Simulation summary

Compound, Space group, Case, Method, Remark, Result, expt.
Y2Pd5Sn2, P4/mmm, -, r²SCAN, -, formation energy -0.75 eV per atom, -
MgTa2C, P6_3/mmc, -, HSE, -, computed band gap 0.00 eV, -
V7Sn, I4/mmm, -, r²SCAN, -, states at the Fermi level 0.94 per eV per atom, -
CsCl-type FeAl, -, -, HSE06+D3, -, spin moment of Fe 2.73 μB, ordered moment 0 μB (for Fe)
Al2CS, I-42d, -, optB86b-vdW, -, net magnetic moment 0.00 μB per atom, -
B4BiAsSb2, Amm2, "+1.6% biaxial strain in the (001) plane, other dimensions held", DFT-LDA, -, onset of strong absorption (10 per μm) 2.368 eV; reflectance at 589 nm 38.71 %; refractive index at 589 nm 4.289; extinction coefficient at 589 nm 0.136; refractive index at 193 nm 1.307; extinction coefficient at 193 nm 3.108, -
Sr2Cr3As2O2, I-4m2, "-3% biaxial strain in the (001) plane, other dimensions held", GGA-PBEsol, -, lowest optical phonon at the zone centre (negative if imaginary) -55.02 cm⁻¹, -
Fr2Al2As2O7, Imm2, -, r²SCAN, -, "electrons per atom (filled shells, Al 3p) 0.8; band centre from the valence band top (filled shells, Al 3p) -3.96 eV; electrons per atom (filled shells, As 4s) 1.2; band centre from the valence band top (filled shells, As 4s) -6.95 eV; electrons per atom (filled shells, As 4p) 1.8; band centre from the valence band top (filled shells, As 4p) -3.79 eV", -
Au2GaTa2Se4, P3m1, -, r2SCAN+rVV10, -, plasma frequency 2.99 eV; rms Fermi velocity 4.19 ×10⁵ m/s; resistivity times mean free path 26.0 ×10⁻¹⁶ Ω m²; lowest plasma frequency 0.26 eV; highest plasma frequency 3.66 eV; resistivity times mean free path along best axis 17.4 ×10⁻¹⁶ Ω m², -
CsBrO4, I4_1/amd, -, r²SCAN, -, energy above hull 256 meV/atom; cohesive energy 2.67 eV/atom; density 3.78 g/cm³, -
In2Ti2O7, Pnma, -, r²SCAN, -, volume 11.2 Å³ per atom, -
UCu4Al8, I4/mmm, "(110) slab, top layer half a layer of Cu, then 2 Al", r²SCAN, -, work function 4.24 eV, -
MnPdRuO6, C2/c, -, r2SCAN+U shifted to the HSE06 gap, -, computed onset above band gap 0.15 eV; onset of direct absorption at 10 per μm 1.87 eV; direct absorption at 589 nm 21 per μm; efficiency of an ideal solar cell 0.5 μm thick by direct absorption 25.8 %, -
Cs2ZnCl3F2, Amm2, -, TM, doubtful: it includes the strain energy of another functional's geometry, energy of mixing from Cs2ZnF5 and Cs2ZnCl5 in the P4/mmm structure -2.793 meV/atom, -
PbTe, P6_3/mmc, -, r2SCAN+rVV10, -, bulk over shear modulus 2.31; longitudinal sound speed 2.88 km/s; transverse sound speed 1.51 km/s; mean sound speed 1.69 km/s; Debye temperature 155 K; minimum lattice thermal conductivity 0.31 W/(m K), "PbTe (Fm-3m): transverse speed of sound 1610 m/s (300 K, ultrasonic pulse-echo), mean speed of sound 1.814 km/s (polycrystal, 295 K, ultrasonic pulse-echo); PbTe (rock salt, Fm-3m): Debye temperature 176.7 K (0 K, from elastic constants, ultrasonic wave velocity); PbTe (rock-salt, Fm-3m): longitudinal speed of sound 2910 m/s, or 2.91 km/s (ultrasonic)"
K2PbO3, P6_3/mcm, -, r²SCAN, -, distance to the next valence band 0.00 eV, -
Ni4Ga3Ge, R3, -, r²SCAN, -, density 8.73 g/cm³; energy above competing phases 12 meV/atom; cohesive energy 4.23 eV/atom; states at Fermi level 0.24 per eV per atom, -
Mg4CdS5, I-4m2, S on Cd's site, HSE, -, transition level above valence band (-1/-2) 2.41 eV; transition level below conduction band (-1/-2) 1.33 eV, -
ZrCoGe, Pnma, +1% uniaxial strain along [010], PET-OMAD-S (machine-learned potential), -, volume 15.0 Å³ per atom, -
PtAu8Zn2, C2/m, -, r²SCAN, -, field gradient Vzz (Zn) 1.74 ×10²¹ V/m²; field gradient's asymmetry (Zn) 0.70; quadrupole coupling size (Zn) 5.13 MHz; highest NQR line (Zn) 1.43 MHz, -
Y4IrTeSe2, P2/m, -, r2SCAN+rVV10, -, shear modulus 37.8 GPa; Young's modulus 95.8 GPa; Poisson ratio 0.27; density 6.76 g/cm³; hydrostatic bulk modulus 68.8 GPa; universal anisotropy index 0.73, -
Mg5Te4S, I-4m2, -, r2SCAN+rVV10, -, hydrostatic piezoelectric coefficient 0.0 pC/N; largest piezoelectric shear coefficient 10.7 pC/N; largest coupling of a shear thickness vibration 3.0 %, -
V0.25Ir0.75O2, P4_2/mnm, random-alloy phase, r2SCAN+U, -, mixing energy 5.5 meV/atom; interaction parameter 0.088 eV per shared site; net spin moment 0.13 μB/atom; density 10 g/cm³; volume above Vegard's law 0.3 %, -
ScCoPtAl, F-43m, -, r2SCAN + spin-orbit coupling, -, magnetic anisotropy constant -3.49 MJ/m³; magnetic anisotropy energy -1.3 meV per magnetic atom, -
BaIr2As2, C2/c, recoil-free γ-ray resonance absorption by iridium-193, r²SCAN, -, isomer shift against Ir metal (Ir) -0.36 mm/s, -
Cs3Sm3PuS8, R-3m, -, r2SCAN+rVV10 shifted to the HSE06 gap, -, refractive index at 589 nm (across c) 2.46; refractive index at 589 nm (along c) 2.12, -
Ru2NbGe, I4/mmm, -, r²SCAN, -, permittivity at 633 nm (ε1) 24; permittivity at 633 nm (ε2) 25, -
Zr2NbTe6, C2/m, -, r2SCAN+rVV10, -, nearest neighbours (Nb–Te) 2.83 Å; nearest neighbours (Zr–Te) 2.87 Å, -
NiHg4, Im-3m, -, r²SCAN, -, shear modulus 33.9 GPa; Young's modulus 87.3 GPa; Poisson ratio 0.29; density 12.8 g/cm³; hydrostatic bulk modulus 68.2 GPa; universal anisotropy index 0.02, -
CrAsO4, Imma, -, r2SCAN+U and HSE06, -, strongest infrared line 894 cm-1; strongest infrared line's intensity 759 km/mol; total infrared intensity 4380 km/mol; highest polar longitudinal frequency 998 cm-1, -
La6SbAs3Se2, C2/m, -, r2SCAN+rVV10, -, bulk modulus 70 GPa, -
RbMg(CO3)F, P-62m, "(10-10) slab, top layer O, then Rb", r²SCAN, -, outer atoms move out from slab middle (O) -0.10 Å, -